Calculated properties

Compound; Space group; Case; Method; Remark; Result; experimental value
Ca2SnO4; Pbam; +1.5% biaxial strain in the (001) plane; PET-MAD-S 1.6 (machine-learned potential); -; softest optical mode frequency at q = 0 (negative if unstable) 103.0 cm^-1; -
Ba3Zn5Sc2O11; F-43m; -; r2SCAN; -; "bulk-to-shear modulus ratio 2.24; v_l 5.65 km/s; speed of sound (transverse waves) 2.99 km/s; v_m 3.34 km/s; Debye temperature T_D 414 K; κ_min 1.1 W/(m·K)"; -
tetragonal CaMg3Ga4; P4/mmm; -; r2SCAN; -; "shear modulus G 19.5 GPa; E 51.7 GPa; Poisson ratio (ν) 0.33; density ρ 4.09 g/cm3; B 49.6 GPa; A^U 1.3"; -
chalcopyrite magnesium silicon arsenide; I-42d; -; DD-RSH-CAM with spin-orbit coupling; -; calculated band-gap energy 1.9 eV; band gap 1.83 eV
cubic TiMo3N4; Pm-3m; -; r2SCAN; -; "absorption cross section per unit volume of a small sphere in water from 400 to 700 nm 19 μm²/μm³; absorption cross section per unit volume of a small sphere in water from 700 to 1350 nm 2.4 μm²/μm³"; -
trigonal SrSbAsO6; P312; (11-20) slab, 10.2 Å thick; r2SCAN+rVV10; -; surface energy σ 1.3 J/m^2; -
tetragonal CaGa2SiN4; I-42m; -; r2SCAN; -; "energy above hull (E_hull) 118 meV/atom; atomization energy per atom 4.88 eV atom⁻¹; density ρ 4.68 g/cm3"; -
NaNbTe2; P63/mmc; (10-12) surface; r2SCAN+rVV10; -; surface energy σ 0.6 J/m^2; -
monoclinic C5H4Br2CuN; P21/c; -; r2SCAN+rVV10; -; compression modulus 16 GPa; -
V6RhGe; Pm-3; -; r2SCAN; -; "optical reflectivity R at 450 nm 61 %; optical reflectivity R at 550 nm 68 %; optical reflectivity R at 633 nm 68 %; optical reflectivity R at 650 nm 69 %"; -
triclinic NiSe6IBr; P1; -; SCAN; doubtful: it includes the strain energy of another functional's geometry; formation energy referenced to the P-1 phases of NiSe6Br2 and NiSe6I2 2.044 meV/atom; -
hexagonal Sc2(SeO3)3 (scandium selenite); P63/m; -; r2SCAN; -; "shear modulus G 13 GPa; E 31 GPa"; -